When Tl2Co3O3(SO4)2 (space group P321) is calculated with r²SCAN, the largest atomic magnetic moment is 2.64 Bohr magnetons, the magnetisation μ0M is 0.00 T and the energy advantage of parallel spin alignment over the best alternative arrangement is -111 meV per magnetic atom.

When In2AlPAs2 (space group I-4m2) is calculated with GGA-PBEsol (remark: doubtful), the static dielectric constant is 15.3.

We ran r²SCAN+rVV10 on BaTe2O6 (space group Cmcm) and found that its net spin moment is 0.00 μB/atom.

When zincblende AlAs (space group F4̄3m) (+1% biaxial strain in the (111) plane) is calculated with GGA-PBE, the hole effective mass (harmonic mean over directions) is 0.230 mₑ, the elastic strain energy is 2.208 meV atom⁻¹ and the ⟨σ∥⟩ (tension positive) is 1.475 GPa.

We ran PBE+D3(BJ) on a 2D form of ordered Bi₂S₁.₅Te₁.₅ (space group C2/m) (1 layer) and found that its cleaving energy is 0.38 J/m^2.

We ran LDA on AuSb2 (space group Pa-3) (at 2 GPa) and found that its volume per atom is 24.3 A^3/atom. When AuSb2 (Pa-3) at ambient pressure is measured, the volume is 24.60 Å³/atom (diffraction).

We ran GGA-PBEsol on fluorite-type NbH₂ (space group Fm3̄m) (-1.2% uniaxial strain along [001]) and found that its ρ is 6.864 g/cm^3, its average nearest-neighbor distance ⟨dNN⟩ is 1.954 Å, its shortest Nb–X distance (X in the first shell) is 1.954 Å, its longest Nb bond length in the first coordination shell is 1.954 Å and its average transverse strain is 0.403 %.

We ran GGA-PBE on the ordered PbS₀.₇₅Te₀.₂₅(100) surface (space group C2/m) (7.1 Å film) and found that its E_vac − E_CBM is 4.78 eV.

When Tb₃As₂S (space group Immm) is calculated with linear response in r²SCAN, the dimensionless e-ph coupling constant is 0.24.

We ran r²SCAN on TaNbTc2 (space group Fm-3m) and found that its phonon-limited resistivity at room temperature along the most conductive direction (r2SCAN) is 4.44 micro-ohm cm, its resistivity anisotropy ρ_max/ρ_min (r2SCAN) is 1, its r2SCAN electron-phonon resistivity at 77 K in the Ziman approximation is 0.50 micro-ohm cm, its temperature coefficient of the phonon-limited resistivity at room temperature in r2SCAN is 0.38 % per K, its Drude scattering time τ at room temperature is 34.3 fs and its plasma energy ħω_p (r2SCAN) is 5.67 eV.

When PdFeRbF₆ (space group F4̄3m) is calculated with HSE06, the E_f is -2.33 eV per atom.

We ran r²SCAN on Pd2CuGe (space group Fm-3m) and found that its ρ is 10.44 g/cm^3, its decomposition energy ΔEd (compound minus competing phases) is 95 meV atom⁻¹, its cohesion energy is 4.29 eV per atom and its electronic DOS g(EF) is 0.40 per eV per atom.